Computed values

Ba2MgGa2P4 (C2/m) | r2SCAN | mean Bader charge (Ba) 1.35 e | mean Bader charge (Mg) 1.65 e | mean Bader charge (Ga) 0.81 e | mean Bader charge (P) -1.49 e
Sn2TaSb3O12 (P1) | r2SCAN | volume 12.8 Å³ per atom
Rb2Tl2Te3 (C2/m) | r²SCAN+rVV10 | reflectance (450 nm) 20 % | reflectance (550 nm) 36 % | reflectance (633 nm) 48 % | reflectance (650 nm) 49 %
KPbInF6 (Imma) | r2SCAN | energy above hull 77 meV/atom | cohesive energy 4.00 eV/atom | density 4.88 g/cm³ | formation energy with spin-orbit coupling -2.699 eV/atom
tetragonal CdZnTe2(112) [zincblende (110)]/tetragonal InGaSb2(100) [zincblende (110)], lattice match 4 | HSE06 (remark: not checked against measurements) | valence offset (film less substrate) -0.77 eV | conduction offset (film less substrate) 0.65 eV
Fd-3m Ge(100) on Fm-3m CsH(100) | r²SCAN+rVV10 | work of separation 0.97 J/m² | shortest distance across 1.58 Å | interface dipole 2.82 eV
Ni2PdSb6 (P-31m) | r2SCAN | quadrupole coupling size (Pd) 53.8 MHz | highest NQR line (Pd) 16.1 MHz | field gradient Vzz (Sb) 12.6 ×10²¹ V/m² | field gradient's asymmetry (Sb) 0.58 | quadrupole coupling size (Sb) 166 MHz | highest NQR line (Sb) 47.0 MHz
CaTiTeO6 (P312), Ti-on-Ca antisite | HSE06 (remark: further charges may be stable) | transition level above valence band (+2/+1) 2.41 eV | transition level below conduction band (+2/+1) 1.88 eV | transition level above valence band (+1/0) 3.72 eV | transition level below conduction band (+1/0) 0.58 eV
CuGeSiP3 (Cm) | r2SCAN (remark: may be too low, without LO-TO splitting) | highest phonon frequency 514 cm-1
α-SnO (P4/nmm), F on O's site next to Y on Sn's site | HSE06 (remark: F_O–Y_Sn(0) has rearranged away from the named sites) | net spin moment (charge 0) 0 μB
TlI-type SnS, uniaxial [010] strain of +1.6%, laterally clamped | rev-vdW-DF2 | computed band gap 0.26 eV; vs experiment: unstrained SnS (alpha-SnS, orthorhombic Pnma): band gap = 1.05 eV
K2US4 (I4/mmm) | r2SCAN | bulk modulus 34 GPa
CuCrO4 (Imma) | r²SCAN+rVV10 | energy above hull 46 meV/atom | cohesive energy 4.64 eV/atom | density 4.31 g/cm³
YRu4P12 (Im-3), P 2p3/2 core level | HSE06 | binding energy from the Fermi level 128.58 eV
SrZr2N3 (Pnma) | r2SCAN | formation energy -1.52 eV per atom
Sc3In3ZrSe8 (R-3m), missing In atom | HSE06 | transition level above valence band (0/-1) 0.00 eV | transition level below conduction band (0/-1) 0.29 eV
Nb3Rh3Pd2 (Immm) | r2SCAN | unscreened plasma energy of free electrons 4.69 eV | least unscreened plasma energy over polarisations 3.13 eV | lowest plasmon 9.64 eV | sunlight absorbed by an opaque piece 35 % | daylight through a 10 nm film 12 % | width of hyperbolic range 0.00 eV
Pt2ZnAl (P4/mmm) | r2SCAN | quadrupole coupling size (Al) 2.82 MHz | highest NQR line (Al) 0.846 MHz
Mg3Si6P8 (P4332), substitutional Se on the P site, crystallographic site 24e, x/a = 0.11, y/b = 0.14, z/c = 0.38 | HSE06 | transition level above valence band (+1/-1) 2.08 eV | transition level below conduction band (+1/-1) 0.61 eV
SnTe2 (Pa-3) | r2SCAN | computed band gap 0.00 eV
MoFeNi2 (I4/mmm) | r2SCAN | site moments (Mo) -0.51 μB | site moments (Fe) 2.70 μB | site moments (Ni) -0.14 μB
CaOF (C2/m), (001) in-plane biaxial strain of +1.2% | HSE06 (remark: doubtful) | hole mass (harmonic mean over directions) 6.695 m_e
Y3Zn4Ga4 (Immm) | r2SCAN | mean Bader charge (Y) 1.66 e | mean Bader charge (Zn) -0.44 e | mean Bader charge (Ga) -0.80 e
Cu3WO6 (Pa-3), temperature: 300 | Boltzmann equation in PET-OMat, on a structure that the potential relaxed and DFT didn't | mean width of the phonons, as a share of their frequency, at 300 K by the Boltzmann equation in a learned potential 5.58 % | share of the lattice thermal conductivity that is tunnelling between modes at 300 K by the Boltzmann equation in a learned potential 25.05 % | share of the heat-carrying phonons' scattering that is by four-phonon collisions at 300 K by the Boltzmann equation in a learned potential 10.1 % | free path beyond which half of the heat is carried at 300 K by the Boltzmann equation in a learned potential 56.8 nm